We ran r²SCAN+U on monoclinic Y2NiSiO6 (#12) and found that its largest atom-resolved magnetic moment is 1.69 μ_B, its magnetic polarization J is 0.00 T and its energy by which FM order is favored over the best competing order is -2 meV per magnetic atom. We ran r²SCAN+U on trigonal AlMo2(BO3)3 (#165) and found that its largest atom-resolved magnetic moment is 1.81 μ_B, its magnetic polarization J is 0.00 T and its energy by which FM order is favored over the best competing order is -8 meV per magnetic atom. We ran r2SCAN on hexagonal Gd6CoTe2 (gadolinium cobalt telluride) (#189) and found that its largest atom-resolved magnetic moment is 7.45 μ_B, its magnetic polarization J is 2.20 T and its magnitude of the spin polarisation P at the Fermi energy is 4 %. When monoclinic La2CoMnO6 (lanthanum cobalt manganese oxide) (#12) is calculated with r2SCAN, the largest atom-resolved magnetic moment is 2.66 μ_B, the magnetic polarization J is 0.60 T and the energy by which FM order is favored over the best competing order is 9 meV per magnetic atom. When La2CoMnO6 (P21/c) is measured, the saturation moment per atom is 0.568 μB (powder, 5 K, vibrating-sample magnetometry at 5 T). We ran r2SCAN on CeTiGe2 (Cmcm) (remark: the magnetic order is undecided) and found that its largest atom-resolved magnetic moment is 0.97 μ_B, its magnetic polarization J is 0.08 T, its magnitude of the spin polarisation P at the Fermi energy is 10 % and its energy by which FM order is favored over the best competing order is -2 meV per magnetic atom. We ran r2SCAN on cubic Ba2BiZnO6 (barium bismuth zinc oxide) (#225) and found that its largest atom-resolved magnetic moment is 0.15 μ_B, its magnetic polarization J is 0.08 T, its magnitude of the spin polarisation P at the Fermi energy is 78 % and its energy by which FM order is favored over the best competing order is 15 meV per magnetic atom. We ran r²SCAN+rVV10 on V2Ga5 (P4/mbm) and found that its largest atom-resolved magnetic moment is 1.70 μ_B, its magnetic polarization J is 0.00 T, its magnitude of the spin polarisation P at the Fermi energy is 0.00 % and its energy by which FM order is favored over the best competing order is -113.2 meV per magnetic atom. We ran r²SCAN+U+rVV10 on Mn2(SO4)3 (P-1) and found that its largest atom-resolved magnetic moment is 3.39 μ_B, its magnetic polarization J is 0.00 T and its energy by which FM order is favored over the best competing order is -2 meV per magnetic atom. We ran r2SCAN on orthorhombic Y-Rh compound Y3Rh (#62) and found that its largest atom-resolved magnetic moment is 0.05 μ_B, its magnetic polarization J is 0.06 T, its magnitude of the spin polarisation P at the Fermi energy is 5 % and its energy by which FM order is favored over the best competing order is 8 meV per magnetic atom. We ran r2SCAN on Co2Fe3Se13 (C2/c) and found that its largest atom-resolved magnetic moment is 0.61 μ_B, its magnetic polarization J is 0.03 T, its magnitude of the spin polarisation P at the Fermi energy is 76 % and its energy by which FM order is favored over the best competing order is 10 meV per magnetic atom. When trigonal Ca-Cr-Bi compound CaCr2Bi2 (#164) is calculated with r2SCAN, the largest atom-resolved magnetic moment is 3.86 μ_B, the magnetic polarization J is 0.66 T, the magnitude of the spin polarisation P at the Fermi energy is 100 % and the energy by which FM order is favored over the best competing order is 20 meV per magnetic atom. When CoSn (P6/mmm) is calculated with r2SCAN, the largest atom-resolved magnetic moment is 1.11 μ_B, the magnetic polarization J is 0.00 T, the magnitude of the spin polarisation P at the Fermi energy is 0.00 % and the energy by which FM order is favored over the best competing order is -27 meV per magnetic atom. We ran r2SCAN on tetragonal Na4CdNiO3 (sodium cadmium nickel oxide) (#123) and found that its largest atom-resolved magnetic moment is 0.87 μ_B, its magnetic polarization J is 0.00 T, its magnitude of the spin polarisation P at the Fermi energy is 0.00 % and its energy by which FM order is favored over the best competing order is -120 meV per magnetic atom. We ran r²SCAN+U on trigonal Ba3FeNb2O9 (barium iron niobium oxide) (#164) and found that its largest atom-resolved magnetic moment is 3.51 μ_B, its magnetic polarization J is 0.00 T and its energy by which FM order is favored over the best competing order is -2 meV per magnetic atom. We ran HSE06 on Cs4Ag2Ca2F11 (P4mm) and found that its largest atom-resolved magnetic moment is 0.55 μ_B, its magnetic polarization J is 0.00 T and its energy by which FM order is favored over the best competing order is -9 meV per magnetic atom. When orthorhombic NiCoO3 (nickel cobalt oxide) (#70) is calculated with r²SCAN+U, the largest atom-resolved magnetic moment is 1.63 μ_B, the magnetic polarization J is 0.00 T and the energy by which FM order is favored over the best competing order is -25 meV per magnetic atom. We ran r2SCAN on monoclinic Sc4PtTe (scandium platinum telluride) (#11) (remark: the magnetic order is undecided) and found that its largest atom-resolved magnetic moment is 0.09 μ_B, its magnetic polarization J is 0.03 T, its magnitude of the spin polarisation P at the Fermi energy is 2 % and its energy by which FM order is favored over the best competing order is 1 meV per magnetic atom. We ran r²SCAN+U+rVV10 on monoclinic BiV3O6 (bismuth vanadium oxide) (#9) and found that its largest atom-resolved magnetic moment is 1.50 μ_B, its magnetic polarization J is 0.00 T and its energy by which FM order is favored over the best competing order is -71 meV per magnetic atom. When tetragonal NiRhTeO6 (#102) is calculated with r²SCAN+U (remark: the magnetic order is undecided), the largest atom-resolved magnetic moment is 1.71 μ_B, the magnetic polarization J is 0.36 T and the energy by which FM order is favored over the best competing order is 2 meV per magnetic atom. We ran r2SCAN on HfV (R-3m) and found that its largest atom-resolved magnetic moment is 1.05 μ_B, its magnetic polarization J is 0.05 T and its magnitude of the spin polarisation P at the Fermi energy is 3 %. We ran r²SCAN+U on triclinic Ni7Mn23O40 (nickel manganese oxide) (#2) and found that its largest atom-resolved magnetic moment is 3.97 μ_B and its energy by which FM order is favored over the best competing order is -28 meV per magnetic atom. When cubic V-Mo compound V3Mo (#225) is calculated with r2SCAN, the largest atom-resolved magnetic moment is 0.95 μ_B, the magnetic polarization J is 0.00 T, the magnitude of the spin polarisation P at the Fermi energy is 0.00 % and the energy by which FM order is favored over the best competing order is -14 meV per magnetic atom. When TaMo2O6 (P42nm) is calculated with r²SCAN+U, the largest atom-resolved magnetic moment is 1.69 μ_B and the magnetic polarization J is 0.00 T. We ran r²SCAN+U on orthorhombic Lu2MnO4 (lutetium manganese oxide) (#66) and found that its largest atom-resolved magnetic moment is 4.35 μ_B, its magnetic polarization J is 0.00 T and its energy by which FM order is favored over the best competing order is -20.2 meV per magnetic atom. When rhombohedral ZnCoS2 (zinc cobalt sulfide) (#160) is calculated with r²SCAN+rVV10, the largest atom-resolved magnetic moment is 2.27 μ_B and the magnetic polarization J is 0.00 T. When monoclinic Sm2Fe5Co12C (samarium iron cobalt carbide) (#12) is calculated with r2SCAN (remark: 4f moments left out), the largest atom-resolved magnetic moment is 2.91 μ_B, the magnetic polarization J is 1.50 T, the magnitude of the spin polarisation P at the Fermi energy is 53 % and the energy by which FM order is favored over the best competing order is 77 meV per magnetic atom. We ran r2SCAN on orthorhombic Mn-Zn compound Mn3Zn5 (#65) (remark: the magnetic order is undecided) and found that its largest atom-resolved magnetic moment is 3.74 μ_B, its magnetic polarization J is 0.38 T, its magnitude of the spin polarisation P at the Fermi energy is 12 % and its energy by which FM order is favored over the best competing order is -1 meV per magnetic atom. When cubic Ca24Hf3RuO32 (calcium hafnium ruthenium oxide) (#221) is calculated with PBE0 (remark: the magnetic order is undecided), the largest atom-resolved magnetic moment is 1.22 μ_B and the magnetic polarization J is 0.03 T. We ran r2SCAN on hexagonal Zr-Co-In compound Zr5CoIn3 (#193) (remark: the magnetic order is undecided) and found that its largest atom-resolved magnetic moment is 1.32 μ_B, its magnetic polarization J is 0.06 T, its magnitude of the spin polarisation P at the Fermi energy is 17 % and its energy by which FM order is favored over the best competing order is 7 meV per magnetic atom. We ran r²SCAN+rVV10 on monoclinic LiAlV2S6 (lithium aluminum vanadium sulfide) (#5) and found that its largest atom-resolved magnetic moment is 1.10 μ_B, its magnetic polarization J is 0.00 T and its energy by which FM order is favored over the best competing order is -16 meV per magnetic atom. We ran r2SCAN on hexagonal Nb2VN3 (niobium vanadium nitride) (#189) and found that its largest atom-resolved magnetic moment is 0.39 μ_B, its magnetic polarization J is 0.00 T, its magnitude of the spin polarisation P at the Fermi energy is 0.00 % and its energy by which FM order is favored over the best competing order is -7.7 meV per magnetic atom. We ran r2SCAN on Ca2Re3O12 (C2/c) and found that its largest atom-resolved magnetic moment is 0.14 μ_B and its magnetic polarization J is 0.05 T.